* monoclinic K1 Ni1 O4 Sn1 (space group C2): r2SCAN+U enthalpy of formation -1.60 eV atom⁻¹
* CrB-type CaSi: RPBE enthalpy of formation -0.55 eV atom⁻¹; vs lab value: formation enthalpy -99.21 kJ/mol, or -0.5141 eV/atom (powder, 298 K, Knudsen effusion mass spectrometry and microbalance)
* cubic I1 Na1 O6 Pb2 (space group Fm-3m): r2SCAN enthalpy of formation -1.04 eV atom⁻¹
* Cs2FeScO4 (space group Pc): r2SCAN+U enthalpy of formation -2.36 eV atom⁻¹
* PbSb2O6-type SrSb₂O₆ (space group P-31m): r2SCAN enthalpy of formation -2.08 eV atom⁻¹
* rhombohedral N2 Sc1 Ti1 (space group R-3m): r2SCAN enthalpy of formation -2.06 eV atom⁻¹
* tetragonal Ge1 Ti1 Y1 (space group P4/nmm): PBE enthalpy of formation -0.72 eV atom⁻¹
* trigonal C1 Hf1 N2 Zr2 (space group P3m1): PBEsol enthalpy of formation -1.63 eV atom⁻¹